Calculated properties

LiCaPO₄ (I4̄) by a hybrid's calculation of manganese's light (HSE06 ΔSCF on r2SCAN+U's structure, scaled to measurement) => photon energy of Mn(II) emission 2.18 eV
Cd₄BeS₅ (I4̄) by a hybrid's calculation of manganese's light (HSE06 ΔSCF on r2SCAN+U's structure, scaled to measurement) => photon energy of Mn(II) emission 2.113 eV
SrZnF4 (I41/a) by a hybrid's calculation of manganese's light (HSE06 ΔSCF on r2SCAN+U's structure, scaled to measurement) => photon energy of Mn(II) emission 2.189 eV
Li₂Cu₂Mg₂PH₄Cl₉ (P1) by a hybrid's calculation of manganese's light (HSE06 ΔSCF on r2SCAN+U's structure, scaled to measurement) => photon energy of Mn(II) emission 1.99 eV
Mg3ZnO4 (Pm-3m), ion: Mn2+, site: Zn by a hybrid's calculation of manganese's light (HSE06 ΔSCF on r2SCAN+U's structure, scaled to measurement) => photon energy of Mn(II) emission 1.623 eV
CaLa₂S₂F₄ (I4/mmm) by a hybrid's calculation of manganese's light (HSE06 ΔSCF on r2SCAN+U's structure, scaled to measurement) => photon energy of Mn(II) emission 2.529 eV
Mg₄ZnSe₅ (Cmc2₁), ion: Mn2+ by a hybrid's calculation of manganese's light (HSE06 ΔSCF on r2SCAN+U's structure, scaled to measurement) => photon energy of Mn(II) emission 2.219 eV
smithsonite (ZnCO₃) (R3̄c) by a hybrid's calculation of manganese's light (HSE06 ΔSCF on r2SCAN+U's structure, scaled to measurement) => photon energy of Mn(II) emission 1.896 eV
TlZnF₃ (Pm3̄m) by a hybrid's calculation of manganese's light (HSE06 ΔSCF on r2SCAN+U's structure, scaled to measurement) => photon energy of Mn(II) emission 2.248 eV